Formula & Space group & Case & Theory & Result & experiment \\
\hline
tetragonal scheelite bismuth vanadium tetraoxide & - & -1% biaxial strain in the (001) plane & MACE-MPA-0 (machine-learned potential) & energy relative to the unstrained cell 1.741 meV/atom; mean in-plane stress, positive in tension -2.154 GPa & - \\
CoFeF5 & Immm & - & r2SCAN+U & energy above hull 76 meV/atom; density 3.82 g/cm³ & - \\
Dy₂OS₂ & P2₁/c & - & r²SCAN & electron Frohlich coupling 3.03; electron polaron binding 138 meV; hole Frohlich coupling 2.01; hole polaron binding 91 meV & - \\
SmRu₂B₂ & Fddd & - & r²SCAN & interband ε2 (0.5 eV) 43; interband ε2 (0.75 eV) 26; interband ε2 (1 eV) 21; interband ε2 (1.25 eV) 22; interband ε2 (1.5 eV) 22; interband ε2 (2 eV) 24 & - \\
manganous oxide (MnO) & Pa3̄ & - & r2SCAN+U & energy of formation -1.87 eV/atom & MnO (cubic, Fm-3m): formation enthalpy -385.1 kJ/mol (298 K) \\
CaSnIrO₆ & P3̄1c & (0001)-oriented surface, terminated by a half-occupied layer of Ca, with 3 O beneath, from the bulk band edges & HSE06 & surface electron affinity 4.06 eV & - \\
CaAuP & Amm2 & - & PET-OMAD-S (machine-learned potential) & volume 20.4 Å³/atom & CaAuP (P63/mmc): volume 20.47 Å³/atom (diffraction) \\
Zr₂Se & Pnnm & - & r²SCAN & rms displacement along one axis at 0 K (Zr) 0.036 Å; rms displacement along one axis at 0 K (Se) 0.037 Å & - \\
KZnP & P6̄m2 & - & r2SCAN + spin-orbit coupling & r2SCAN gap with the coupling 1.19 eV & - \\
LaMoB₄ & Pbam & - & r²SCAN & energy above hull 43 meV/atom; cohesive energy 6.24 eV/atom; density 6.64 g/cm³ & - \\
laurionite-type strontium hydroxide iodide & - & - & r²SCAN & electron Frohlich coupling 2.62; electron polaron binding 67 meV; electron polaron mass 0.54 m_e; hole Frohlich coupling 5.70; mean longitudinal polar phonon 25 meV & - \\
MnPdTiSe₄ & Cm & at 300 K & r²SCAN & frequency below which heat is carried in 100 nm grains (50%) 48 cm-1; frequency below which heat is carried in 100 nm grains (90%) 139 cm-1 & - \\